First-principles data

| crystal | space group | theory | volume [Å³ per atom] | measured |
|---|---|---|---|---|
| TiBrCl | Pmn21 | r2SCAN+U+rVV10 | 25.3 | - |
| tin silicide (SnSi<sub>2</sub>) | Imma, No. 74 | GGA-PBEsol | 19.5 | - |
| intermetallic La<sub>2</sub>Ni<sub>2</sub>Sn<sub>3</sub> | Cmcm, No. 63 | r²SCAN | 23.4 | - |
| Ga<sub>2</sub>NiTeO<sub>6</sub> | C2/c, No. 15 | r2SCAN+U | 11.8 | - |
| Sr4CaZn | P4/mmm | r²SCAN | 44.5 | - |
| intermetallic CoPtNi<sub>3</sub>Al<sub>5</sub> | I4mm, No. 107 | GGA-PBEsol | 12.2 | - |
| karrooite (MgTi2O5) | Cmcm | r2SCAN0 | 11.1 | volume 11.37 Å³/atom (diffraction) |
| intermetallic Mn<sub>3</sub>Pt<sub>12</sub>Zn | P4/mmm, No. 123 | r²SCAN | 14.9 | - |
| intermetallic LaPdCu<sub>2</sub> | Cmcm, No. 63 | r²SCAN | 18.4 | - |
| HgZn<sub>3</sub>Mg<sub>6</sub>S<sub>2</sub>Te<sub>8</sub> | Cm, No. 8 | PET-MAD-S 1.6+D3(BJ) (machine-learned potential) | 29.6 | - |
| barium magnesium sulfide (Ba<sub>2</sub>MgS<sub>3</sub>) | Pnma, No. 62 | r2SCAN+rVV10 | 27.4 | - |
| yttrium indium titanium oxide (YInTiO<sub>5</sub>) | P4/mmm, No. 123 | r²SCAN | 14.6 | - |
| intermetallic CaCoGa<sub>6</sub> | P4/mmm, No. 123 | MS-PBEl | 17.8 | - |
| NiGeO<sub>2</sub> | P1, No. 1 | r2SCAN+U | 12.6 | - |
| h-InTbO<sub>3</sub> | - | PBE+D3 | 14.3 | volume 14.14 Å³/atom (273 K, diffraction) |
| intermetallic La<sub>2</sub>RhGa<sub>3</sub> | Fmmm, No. 69 | r²SCAN | 23.3 | - |
| zirconium oxide (Zr<sub>2</sub>O) | Pnnm, No. 58 | r²SCAN | 15.9 | - |
| WCaSrBaO<sub>6</sub> | Cm, No. 8 | CHGNet 0.3.0 (machine-learned potential) | 15.0 | - |
| C<sub>10</sub>H<sub>15</sub>N<sub>3</sub>O<sub>5</sub> | P2<sub>1</sub>, No. 4 | r2SCAN+rVV10 | 8.3 | - |
| intermetallic HoNiBi | F-43m, No. 216 | r2SCANh | 21.8 | - |
| chromium copper zinc nitride (CrCu<sub>2</sub>ZnN) | P4/mmm, No. 123 | MACE-MPA-0 (machine-learned potential) | 11.7 | - |
| Na<sub>2</sub>SeO<sub>4</sub> | Cmcm, No. 63 | HSE | 14.0 | Na2SeO4 (Fddd): volume 13.94 Å³/atom (diffraction) |
| Bi<sub>4</sub>O<sub>4</sub>Se<sub>3</sub> | Amm2, No. 38 | rev-vdW-DF2 | 19.9 | - |
| niobium tungsten ruthenium carbide (Nb<sub>2</sub>W<sub>2</sub>RuC<sub>5</sub>) | P3m1, No. 156 | rSCAN | 10.7 | - |
| intermetallic SrZnIn | C2/m, No. 12 | r²SCAN | 26.6 | - |
| triclinic US2O9 | P-1 | r2SCAN+rVV10 | 13.7 | - |
| strontium tin antimonide (SrSn<sub>2</sub>Sb<sub>2</sub>) | R-3m, No. 166 | r2SCAN+rVV10 | 32.1 | - |
| Ta6NbMo | Cmmm | r²SCAN | 17.7 | - |
| lanthanum nickel phosphide (LaNi<sub>4</sub>P<sub>12</sub>) | Im-3, No. 204 | r²SCAN | 14.6 | - |
| scandium indium aluminum nitride (ScIn<sub>2</sub>AlN<sub>4</sub>) | R3m, No. 160 | rev-vdW-DF2 | 11.3 | - |
| Ba2Pd2Au | Immm | r²SCAN | 26.5 | - |
| tantalum beryllium silicide (Ta<sub>2</sub>BeSi) | P2<sub>1</sub>/m, No. 11 | r²SCAN | 13.9 | - |